Computed values

Compound, Symmetry, Case, Theory, Remark, Result, experiment
La2SiO4(CN2), P-1, -, r2SCAN, -, C44 21.0 GPa; C55 38.8 GPa; C66 48.6 GPa; C14 19.7 GPa; C15 8.5 GPa; C16 10.7 GPa, -
Ti3Re2Ge3, P6_3/mcm, -, PBEsol, -, volume 15.2 Å^3/atom, -
Zr2Nb3MoB12, P6/mmm, spin-orbit: if heavy, r2SCAN, -, "r2SCAN logarithmically averaged phonon energy ħω_log, with the spin-orbit coupling correction if any 24.3 meV; clean-limit λ_L (r2SCAN, SOC-corrected where applicable) 48 nm; ξ_clean (r²SCAN, incl. spin-orbit coupling correction, if any) 43 nm; relative width of the superconducting gap distribution on the Fermi surface in r2SCAN, with any spin-orbit coupling correction 54 %; product λ⟨ω²⟩ of EPC constant and mean square phonon frequency in r2SCAN, with any SOC correction 1282 meV²", -
Tl3Bi3PaTe8, R-3m, -, r2SCAN+rVV10, -, hull distance 25 meV per atom; atomization energy per atom 3.24 eV/atom; volumetric mass density 7.53 g cm⁻³; ΔE_f with SOC -0.398 eV/atom, -
ScTa4Fe5, P4/mmm, -, r2SCAN, "metallic, and in good metals electrons carry most of the heat", K/G 2.27; longitudinal wave speed c_L 4.81 km/s; S-wave velocity V_S 2.53 km/s; average sound velocity 2.83 km/s; Debye temperature 346 K; minimum lattice thermal conductivity 0.92 W/(m·K), -
Hf3CN, Fddd, (012) surface, r2SCAN, -, work function 3.31 eV, -
GeS, P2_12_12_1, -, r2SCAN, without LO-TO splitting, highest phonon wavenumber at q = 0 (without LO–TO splitting) 316 1/cm, -
ThRh2Si2, I4/mmm, -, r2SCAN, -, highest phonon frequency ω_max 399 1/cm; mean phonon frequency 211 1/cm; Debye temperature Θ_D based on the mean phonon frequency ⟨ω⟩ 404 K; largest phonon DOS gap 81 1/cm; vibrational energy at 0 K 39.2 meV per atom; constant-volume specific heat capacity at 298 K 0.228 J/(g K), -
Rb5SnP3, Pnma, temperature: 300, r2SCAN, -, "lattice contribution to the thermal conductivity at 300 K, maximized over direction (Boltzmann equation, r2SCAN functional) 0.42 W/(m·K); average LTC at 300 K excluding isotope scattering, from r2SCAN Boltzmann transport calculations 0.37 W/(m·K); four-phonon (4ph) share of scattering among the phonons responsible for heat transport at 300 K from the Peierls–Boltzmann equation in r2SCAN 17.0 %; mean free path above which phonons carry half of the heat at 300 K (Boltzmann transport, r²SCAN) 6.5 nm; κ_L along a at 300 K (BTE, r2SCAN) 0.31 W/(m·K); κ_L along b at 300 K (r2SCAN, phonon BTE) 0.42 W/(m·K)", -
SrHfRh2, P4/mmm, -, r2SCAN, -, occupation n_5d per Hf atom 2.8; occupied Hf 5d band center relative to the Fermi level -2.97 eV; occupation n_4d per Rh atom 8.5; occupied Rh 4d band center relative to the Fermi level -2.46 eV, -
amorphous La48Al34Si18 oxide, -, -, r2SCAN, a learned potential made the glass, static k value 16.6, -
BaPbSO6, P312, -, r2SCAN, -, electron effective mass m* 0.48 m₀, -
FeB-type HfB, Pnma, -, "Eliashberg theory (on r2SCAN's linear response, with PBEsol's spin-orbit correction)", -, "electronic heat capacity coefficient calculated with r2SCAN, after any correction for spin-orbit interaction 2.38 mJ/(mol K²); superconducting transition temperature from anisotropic Eliashberg theory in r2SCAN, including any correction for spin-orbit coupling 0.1 K; total EPC strength 0.35; superconducting transition temperature from isotropic Eliashberg theory 0.1 K; clean-limit λ_L (r2SCAN, SOC-corrected where applicable) 48 nm; ξ_clean (r²SCAN, incl. spin-orbit coupling correction, if any) 4597 nm", "HfB (cubic, Fm-3m): superconducting temperature 3.1 K"
Cd3Zn3Te2S2Se2, Cm, -, r2SCAN, -, volume 26.4 Å^3/atom, -
Ag6SbO6, P-31c, -, r2SCAN, -, total magnetic moment per atom 0.08 μB/atom, -
rhombohedral YOF, -, -, HSE06, -, calculated band-gap energy 6.64 eV, band gap 7.2 eV (powder)